We ran r2SCAN on tetragonal scandium monosilicate (Sc2SiO5) (No. 141) (evaluated at temperature T = 600 K) and found that its v_median of heat carriers along the axis of smallest κ is 3.1 km/s and its median τ of heat-carrying phonons along the direction of lowest κ is 3.5 ps. We ran r²SCAN+U on rhombohedral AgMn2PaO6 (No. 146) and found that its V_zz(Ag) is 5.58 ×10²¹ V/m² and its EFG asymmetry parameter η at the Ag site is 0.00. When IrBiSb (P21/c) is calculated with r2SCAN, the V_zz(Bi) is -24.9 ×10²¹ V/m², the EFG asymmetry parameter η at the Bi site is 0.90, the magnitude of e²qQ/h at the Bi site is 254 MHz, the highest zero-field quadrupole resonance frequency of the Bi nuclei is 39.4 MHz, the V_zz(Sb) is -20.4 ×10²¹ V/m² and the EFG asymmetry parameter η at the Sb site is 0.30. We ran r²SCAN+U+rVV10 on monoclinic Rb2CoI4 (No. 11) and found that its electron effective mass is 29.00 m_0. We ran r²SCAN+rVV10 on fcc Au (110) deposited on orthorhombic Sb2Se3 (100) and found that its shortest nearest-neighbour distance across the interface is 2.56 Å and its interface dipole barrier is 0.55 eV. We ran r²SCAN+rVV10 and r²SCAN on HfZrS6 (Pm) (remark: signs depend on the cell's orientation) and found that its piezoelectric modulus e11 is 0.00 C/m², its piezoelectric modulus e12 is 0.00 C/m², its piezoelectric modulus e13 is 0.01 C/m², its piezoelectric modulus e15 is 0.01 C/m², its piezoelectric modulus e24 is 0.00 C/m² and its piezoelectric modulus e26 is 0.00 C/m². When orthorhombic KCdPdF6 (No. 74) is calculated with r2SCAN, the theoretical energy band gap is 1.48 eV. When tetragonal SrIrAl (No. 129) is calculated with r2SCAN (remark: metallic, and in good metals electrons carry most of the heat), the Pugh's ductility index (B/G) is 2.01, the longitudinal speed of sound is 3.52 km/s, the shear sound velocity is 1.93 km/s, the average speed of sound is 2.15 km/s, the Debye temperature θ_D is 226 K and the κ_L,min is 0.51 W/(m·K). When Sr2NiPt2 (Immm) is calculated with r2SCAN, the ρ × λ (worst axis) is 42.9 ×10⁻¹⁶ Ω m². When orthorhombic ordered ScPt2Sn0.5Si0.5 (No. 38) is calculated with r2SCAN, the ⟨q_Bader⟩(Sc) is 1.70 e, the ⟨q_Bader⟩(Pt) is -1.19 e, the ⟨q_Bader⟩(Sn) is 0.53 e and the ⟨q_Bader⟩(Si) is 0.82 e. Experiment gives CaSnO3 (Pnma) an optical gap of 4.44 eV (perovskite). We ran DD-RSH-CAM with spin-orbit coupling on perovskite calcium metastannate and found that its theoretical energy band gap is 5.49 eV. We ran SOGGA on orthorhombic Mn3PtPdNi7 (No. 47) and found that its net magnetic moment μ is 1.17 μB/atom. We ran r2SCAN on triclinic V9Te8 (No. 1) and found that its formation enthalpy is -0.54 eV atom⁻¹. We ran r²SCAN+rVV10 on monoclinic Se2S (No. 4) and found that its conduction-band density-of-states effective mass is 2.1 m_0, its 300 K effective density of conduction-band states N_C is 7.6e+19 cm^-3, its gap to the next-higher conduction band is 0.00 eV, its effective mass (holes) is 1.1 m_0, its hole DOS mass m_dh is 1.7 m_0 and its effective density of states in the valence band at 300 K is 5.4e+19 cm^-3. When Ag substituting for Na in KNaSmTaO5 (P4/nmm) (1 in 4) is calculated with TASK, the total spin magnetic moment of the cell is 20 μB and the max. atomic spin moment m_s is 4.897 μB. We ran r2SCAN on Ba2Ag3In (Cm) and found that its abs. cross section per particle volume (small sphere in water, 400–700 nm) is 29 μm²/μm³ and its abs. cross section per particle volume (small sphere in water, 700–1350 nm) is 6.1 μm²/μm³. We ran r2SCAN on cubic Pd2ZnAl (No. 225) and found that its ⟨q_Bader⟩(Pd) is -1.13 e, its ⟨q_Bader⟩(Zn) is 0.45 e and its ⟨q_Bader⟩(Al) is 1.80 e. We ran r2SCAN on tetragonal TbV4Fe8 (No. 139) (remark: 4f moments left out) and found that its logarithmic volume derivative of the magnetic moment is 1.33 and its K is 133 GPa. When monoclinic TlCoF5 (No. 15) is calculated with r²SCAN+U, the number of 2p electrons per fluorine atom in filled states is 5.6 and the occupied F 2p band center relative to the valence band maximum is -3.69 eV. We ran r2SCAN on Zn2Ga5 (R-3m) and found that its reflectivity (450 nm) is 81 %, its reflectivity (550 nm) is 84 %, its reflectivity (633 nm) is 87 % and its reflectivity (650 nm) is 87 %. We ran PBEsol+U on orthorhombic Cu3GeO4 (No. 31) and found that its elastic constant C44 is 4.5 GPa, its elastic constant C55 is 19.6 GPa and its elastic constant C66 is 34.9 GPa. In experiments on unstrained Bi2GeO5 (Cmc21), the volume is 14.46 Å³/atom (diffraction). When orthorhombic Bi2GeO5 (No. 36) ((001) in-plane biaxial strain of +3%) is calculated with PBEsol, the mean atomic volume is 15.1 Å^3/atom. We ran PBEsol on monoclinic KSeO2Br (No. 11) and found that its formation enthalpy is -1.18 eV atom⁻¹. We ran r²SCAN+rVV10 on tetragonal Ba2CaTe2 (No. 127) and found that its ρ × λ (worst axis) is 408 ×10⁻¹⁶ Ω m².